Q: What does DFT (r2SCAN) give for Y4NiPt3 [Pm]?
A: The shortest Ni–Pt bond length is 2.70 Å and the shortest Y–Pt bond length is 2.86 Å.

Task: estimate the DFT (r2SCAN) result for Nb2Mn [I4/mmm].
Answer: shortest Nb–Mn bond length 2.66 Å

Task: estimate the hybrid DFT (HSE06) result for a (010)-oriented γ-selenium dioxide surface (terminated by O over SeO (out of SeO3), 2 O (out of SeO3), Se, O, Se, 2 O and SeO, from the bulk band edges).
Answer: CBM depth below vacuum 4.32 eV

Task: estimate the DFT (r2SCAN) result for Ba2Mg3AgSn4 [P-4m2].
Answer: ρλ product along the least favorable axis 54.9 ×10⁻¹⁶ Ω m²

Q: What does hybrid DFT (HSE06) give for ZrPt3 [I4/mmm]?
A: The mean atomic volume is 16.3 Å³/atom.
In experiments on ZrPt3 (Pm-3m), the volume is 15.88 Å³/atom (diffraction).

Q: What does r2SCAN+U give for Co3TeO8 [P6_3mc]?
A: The Curie temperature TC is 67 K, the MFA critical temperature Tc is 102 K, the Curie-Weiss temperature θCW is 102 K, the total magnon bandwidth W_mag is 79 meV, the Dsw is 170 meV Å² and the exchange constant A is 0.56 pJ/m.

Task: estimate the r2SCAN+rVV10 result for K2Ac2PaTe6 [C2/m].
Answer: magnetisation μ0M 0.025 T

Task: estimate the DFT (PBEsol) result for In3GaAlP5 [Cm] (at 2 GPa).
Answer: frequency of the lowest Γ-point optical mode (negative values denote imaginary frequencies) 58.89 1/cm